Simulation summary

compound & symmetry & system & theory & remark & average volume per atom [Å^3/atom] & experimental value \\
\hline
InO$_{8}$ScW$_{2}$ & No. 164 & - & r2SCAN+U & - & 18.0 & - \\
ScSi2O6 & P-1 & - & r²SCAN & - & 12.1 & - \\
N$_{2}$ScV & No. 166 & - & PET-MAD-S 1.6 (machine-learned potential) & - & 9.7 & - \\
Ca$_{3}$Co$_{4}$Ga$_{4}$ & No. 217 & - & r²SCAN & - & 18.2 & - \\
Al$_{20}$BaNb$_{2}$ & No. 227 & - & r²SCAN & - & 17.7 & - \\
Be2BO3H & R-3c & -3% biaxial strain in the (0001) plane & HSE & - & 9.2 & - \\
CoCuNi$_{2}$ & No. 123 & - & r²SCAN & - & 10.8 & - \\
alpha-sodium trioxovanadate(V) & - & - & PBE+D3 & - & 13.9 & NaVO3 (Cc): volume = 13.74 Å³/atom (diffraction) \\
lithium orthovanadate & No. 13 & - & PET-OMAD-S (machine-learned potential) & - & 8.3 & Li3VO4 (Pmn21): volume = 10.65 Å³/atom (diffraction) \\
nickel selenate & No. 63 & - & HISS & not the ground state & 11.7 & volume = 11.58 Å³/atom (diffraction) \\
Al$_{2}$SSe$_{2}$ & No. 9 & under uniaxial strain of +1% in the [001] direction & r²SCAN & - & 24.4 & - \\
As$_{2}$Li$_{4}$Ra & No. 166 & - & r²SCAN & - & 21.5 & - \\
NbPdWZr & No. 71 & - & HSEsol & - & 16.8 & - \\
AuAg2In4 & C2/m & - & PET-OMAD-S (machine-learned potential) & - & 21.8 & - \\
CuHf$_{6}$Te$_{2}$ & No. 189 & - & r²SCAN & - & 20.6 & - \\
FeMnNiPt & No. 44 & - & MACE-MPA-0 (machine-learned potential) & - & 13.0 & - \\
Cr$_{2}$Li$_{2}$O$_{12}$P$_{3}$ & No. 2 & - & r2SCAN+rVV10 & - & 11.2 & - \\
C$_{4}$Hf$_{2}$MoZr & No. 47 & - & BEEF-vdW & - & 12.1 & - \\
As$_{2}$Sc$_{3}$Te & No. 194 & - & r²SCAN & - & 22.0 & - \\
CdGa$_{2}$N$_{4}$Si & No. 121 & at 10 GPa & GGA-PBEsol & - & 11.0 & - \\
orthorhombic InS & Pnnm & - & DFT-LDA & - & 22.1 & volume = 23.29 Å³/atom (diffraction) \\
YHfFe2CGe2 & Cm & at 7.5 GPa & r²SCAN & - & 14.2 & - \\
NaCuHfTeSe2 & Cmcm & - & r²SCAN & - & 24.0 & - \\
Cd$_{4}$S$_{3}$SeTe$_{6}$Zn$_{6}$ & No. 8 & - & GGA-PBEsol & - & 27.0 & - \\